First-principles data

When La3OS2 [P-3m1] is calculated with r2SCAN, the principal EFG component Vzz at the O site is -0.65 ×10²¹ V/m², the ηQ(O) is 0.00, the size of the O NMR quadrupolar coupling CQ is 0.404 MHz, the highest NQR transition frequency for O is 0.121 MHz, the principal EFG component Vzz at the S site is 0.86 ×10²¹ V/m² and the ηQ(S) is 0.00. We ran r2SCAN on V5Cr [Cmmm] and found that its principal EFG component Vzz at the Cr site is 0.51 ×10²¹ V/m², its ηQ(Cr) is 0.17, its size of the Cr NMR quadrupolar coupling CQ is 1.86 MHz and its highest NQR transition frequency for Cr is 0.932 MHz. When GaRhO3 [R-3] is calculated with r2SCAN, the principal EFG component Vzz at the Ga site is 3.79 ×10²¹ V/m², the ηQ(Ga) is 0.00, the size of the Ga NMR quadrupolar coupling CQ is 15.7 MHz, the highest NQR transition frequency for Ga is 7.84 MHz, the principal EFG component Vzz at the Rh site is 1.84 ×10²¹ V/m² and the ηQ(Rh) is 0.00. We ran r2SCAN on Gd3WO6(BO3) [P6_3] and found that its principal EFG component Vzz at the B site is 2.74 ×10²¹ V/m², its ηQ(B) is 0.00, its size of the B NMR quadrupolar coupling CQ is 2.68 MHz and its highest NQR transition frequency for B is 1.34 MHz. We ran r2SCAN on Sc4Rh [I4/m] and found that its principal EFG component Vzz at the Sc site is 1.81 ×10²¹ V/m², its ηQ(Sc) is 0.39, its size of the Sc NMR quadrupolar coupling CQ is 9.63 MHz, its highest NQR transition frequency for Sc is 2.03 MHz, its principal EFG component Vzz at the Rh site is 2.02 ×10²¹ V/m² and its ηQ(Rh) is 0.00. We ran r2SCAN on Li2MgH4 [Pbam] and found that its principal EFG component Vzz at the Li site is 0.056 ×10²¹ V/m², its ηQ(Li) is 0.13, its size of the Li NMR quadrupolar coupling CQ is 0.054 MHz, its highest NQR transition frequency for Li is 0.027 MHz, its principal EFG component Vzz at the Mg site is 0.75 ×10²¹ V/m² and its ηQ(Mg) is 0.35. When CaLaN4 [C2] is calculated with r2SCAN, the principal EFG component Vzz at the Ca site is 1.64 ×10²¹ V/m², the ηQ(Ca) is 0.03, the size of the Ca NMR quadrupolar coupling CQ is 1.62 MHz, the highest NQR transition frequency for Ca is 0.347 MHz, the principal EFG component Vzz at the La site is 7.85 ×10²¹ V/m² and the ηQ(La) is 0.45. Experiment gives BaSO4 (Pnma) a field gradient asymmetry of 0.68 (for S, by solid-state NMR). When BaSO4 [P21/c] is calculated with r2SCAN, the principal EFG component Vzz at the Ba site is 5.41 ×10²¹ V/m², the ηQ(Ba) is 0.70, the size of the Ba NMR quadrupolar coupling CQ is 30.9 MHz, the highest NQR transition frequency for Ba is 16.7 MHz, the principal EFG component Vzz at the S site is 0.71 ×10²¹ V/m² and the ηQ(S) is 0.37. When CuPS3 [C2/m] is calculated with r²SCAN+rVV10, the principal EFG component Vzz at the Cu site is -0.36 ×10²¹ V/m², the ηQ(Cu) is 0.37, the size of the Cu NMR quadrupolar coupling CQ is 1.91 MHz, the highest NQR transition frequency for Cu is 0.979 MHz, the principal EFG component Vzz at the P site is -1.40 ×10²¹ V/m² and the ηQ(P) is 0.08. When Sr5Ge2P6 [Pbam] is calculated with r²SCAN+rVV10, the principal EFG component Vzz at the Ge site is -5.96 ×10²¹ V/m², the ηQ(Ge) is 0.36, the size of the Ge NMR quadrupolar coupling CQ is 28.2 MHz and the highest NQR transition frequency for Ge is 4.66 MHz. When CaFe12B6 [R-3m] is calculated with r2SCAN, the principal EFG component Vzz at the Ca site is -2.14 ×10²¹ V/m², the ηQ(Ca) is 0.00, the size of the Ca NMR quadrupolar coupling CQ is 2.11 MHz, the highest NQR transition frequency for Ca is 0.452 MHz, the principal EFG component Vzz at the B site is 0.92 ×10²¹ V/m² and the ηQ(B) is 0.50. When YZn8 [I4/mmm] is calculated with r2SCAN, the principal EFG component Vzz at the Y site is -2.32 ×10²¹ V/m² and the ηQ(Y) is 0.00. When Rb2MgPu2Se6 [C2/m] is calculated with r²SCAN+rVV10, the principal EFG component Vzz at the Rb site is -5.02 ×10²¹ V/m², the ηQ(Rb) is 0.03, the size of the Rb NMR quadrupolar coupling CQ is 16.2 MHz, the highest NQR transition frequency for Rb is 8.10 MHz, the principal EFG component Vzz at the Mg site is -0.143 ×10²¹ V/m² and the ηQ(Mg) is 0.31. We ran r2SCAN on Co2NiRh [I4/mmm] and found that its principal EFG component Vzz at the Co site is 0.92 ×10²¹ V/m², its ηQ(Co) is 0.00, its size of the Co NMR quadrupolar coupling CQ is 9.35 MHz, its highest NQR transition frequency for Co is 2.00 MHz, its principal EFG component Vzz at the Ni site is 1.71 ×10²¹ V/m² and its ηQ(Ni) is 0.00. When BaAuZn2Sn [I4mm] is calculated with r2SCAN, the principal EFG component Vzz at the Ba site is 5.51 ×10²¹ V/m², the ηQ(Ba) is 0.00, the size of the Ba NMR quadrupolar coupling CQ is 31.4 MHz, the highest NQR transition frequency for Ba is 15.7 MHz and the principal EFG component Vzz at the Zn site is -0.89 ×10²¹ V/m². When Nb9Mn4Ge [I4/mcm] is calculated with r2SCAN, the principal EFG component Vzz at the Ge site is 12.6 ×10²¹ V/m², the ηQ(Ge) is 0.00, the size of the Ge NMR quadrupolar coupling CQ is 59.7 MHz and the highest NQR transition frequency for Ge is 9.95 MHz. We ran r2SCAN on Ti2NbGe [P4/mmm] and found that its principal EFG component Vzz at the Ti site is -4.34 ×10²¹ V/m², its ηQ(Ti) is 0.09, its size of the Ti NMR quadrupolar coupling CQ is 25.9 MHz, its highest NQR transition frequency for Ti is 5.56 MHz, its principal EFG component Vzz at the Nb site is -6.31 ×10²¹ V/m² and its ηQ(Nb) is 0.00. When EuNi2B2C [I4/mmm] is calculated with r2SCAN, the principal EFG component Vzz at the Ni site is 2.47 ×10²¹ V/m², the ηQ(Ni) is 0.01, the size of the Ni NMR quadrupolar coupling CQ is 9.69 MHz, the highest NQR transition frequency for Ni is 4.84 MHz, the principal EFG component Vzz at the B site is -1.32 ×10²¹ V/m² and the ηQ(B) is 0.00. When MgGa [Cmcm] is calculated with r2SCAN, the principal EFG component Vzz at the Mg site is -0.91 ×10²¹ V/m², the ηQ(Mg) is 0.11, the size of the Mg NMR quadrupolar coupling CQ is 4.36 MHz, the highest NQR transition frequency for Mg is 1.30 MHz, the principal EFG component Vzz at the Ga site is 5.41 ×10²¹ V/m² and the ηQ(Ga) is 0.17. When Y5PSe5 [C2/m] is calculated with r²SCAN+rVV10, the principal EFG component Vzz at the P site is 1.23 ×10²¹ V/m² and the ηQ(P) is 0.30. When UHBr2 [P6_3/mmc] is calculated with r²SCAN+rVV10, the principal EFG component Vzz at the H site is -0.43 ×10²¹ V/m², the ηQ(H) is 0.09, the size of the H NMR quadrupolar coupling CQ is 0.030 MHz, the highest NQR transition frequency for H is 0.023 MHz, the principal EFG component Vzz at the Br site is 3.00 ×10²¹ V/m² and the ηQ(Br) is 0.03. When BaPd2InSn [P4/nmm] is calculated with r2SCAN, the principal EFG component Vzz at the Ba site is 1.57 ×10²¹ V/m², the ηQ(Ba) is 0.00, the size of the Ba NMR quadrupolar coupling CQ is 8.98 MHz, the highest NQR transition frequency for Ba is 4.49 MHz, the principal EFG component Vzz at the In site is 0.54 ×10²¹ V/m² and the ηQ(In) is 0.00. We ran r2SCAN on ThRhAl [P-62m] and found that its principal EFG component Vzz at the Th site is 32.1 ×10²¹ V/m², its ηQ(Th) is 0.66, its size of the Th NMR quadrupolar coupling CQ is 2417 MHz, its highest NQR transition frequency for Th is 676 MHz, its principal EFG component Vzz at the Al site is -1.64 ×10²¹ V/m² and its ηQ(Al) is 0.68. We ran r2SCAN on ErMoC2 [Pnma] and found that its principal EFG component Vzz at the Mo site is 7.32 ×10²¹ V/m², its ηQ(Mo) is 0.67, its size of the Mo NMR quadrupolar coupling CQ is 3.90 MHz and its highest NQR transition frequency for Mo is 1.09 MHz. When Ag5GaAl2 [Pbam] is calculated with r2SCAN, the principal EFG component Vzz at the Ga site is 1.42 ×10²¹ V/m², the ηQ(Ga) is 0.26, the size of the Ga NMR quadrupolar coupling CQ is 5.87 MHz, the highest NQR transition frequency for Ga is 2.97 MHz, the principal EFG component Vzz at the Al site is -0.37 ×10²¹ V/m² and the ηQ(Al) is 0.95. When Cs2PbPoSe [P2_1/m] is calculated with r²SCAN+rVV10, the principal EFG component Vzz at the Pb site is -30.6 ×10²¹ V/m², the ηQ(Pb) is 0.01, the principal EFG component Vzz at the Po site is -60.9 ×10²¹ V/m², the ηQ(Po) is 0.40, the principal EFG component Vzz at the Se site is 23.5 ×10²¹ V/m² and the ηQ(Se) is 0.11. We ran r2SCAN on TaPt2Zn2 [Cmmm] and found that its principal EFG component Vzz at the Ta site is 8.74 ×10²¹ V/m², its size of the Ta NMR quadrupolar coupling CQ is 670 MHz, its highest NQR transition frequency for Ta is 143 MHz, its principal EFG component Vzz at the Zn site is 3.40 ×10²¹ V/m² and its ηQ(Zn) is 0.53. We ran r2SCAN on Ba3Sb2O8 [R-3m] and found that its principal EFG component Vzz at the Sb site is -1.37 ×10²¹ V/m², its ηQ(Sb) is 0.00, its size of the Sb NMR quadrupolar coupling CQ is 18.0 MHz and its highest NQR transition frequency for Sb is 5.40 MHz. When K2PdVS4 [Fddd] is calculated with r²SCAN+rVV10, the principal EFG component Vzz at the K site is 1.53 ×10²¹ V/m², the ηQ(K) is 0.69, the size of the K NMR quadrupolar coupling CQ is 2.23 MHz, the highest NQR transition frequency for K is 1.20 MHz, the principal EFG component Vzz at the V site is -2.42 ×10²¹ V/m² and the ηQ(V) is 0.78. When SrAu10In [Pmmm] is calculated with r2SCAN, the principal EFG component Vzz at the Sr site is 4.23 ×10²¹ V/m², the ηQ(Sr) is 0.57, the size of the Sr NMR quadrupolar coupling CQ is 31.2 MHz, the highest NQR transition frequency for Sr is 5.06 MHz, the principal EFG component Vzz at the In site is 15.4 ×10²¹ V/m² and the ηQ(In) is 0.45. When MoO2(TeO3) [Cc] is calculated with r2SCAN, the principal EFG component Vzz at the Mo site is -13.4 ×10²¹ V/m², the ηQ(Mo) is 0.42, the size of the Mo NMR quadrupolar coupling CQ is 7.11 MHz, the highest NQR transition frequency for Mo is 2.07 MHz, the principal EFG component Vzz at the Te site is -45.0 ×10²¹ V/m² and the ηQ(Te) is 0.32. We ran r2SCAN on CaCd2As2 [P-3m1] and found that its principal EFG component Vzz at the Ca site is 0.40 ×10²¹ V/m², its ηQ(Ca) is 0.00, its size of the Ca NMR quadrupolar coupling CQ is 0.391 MHz, its highest NQR transition frequency for Ca is 0.084 MHz, its principal EFG component Vzz at the Cd site is 2.13 ×10²¹ V/m² and its ηQ(Cd) is 0.00.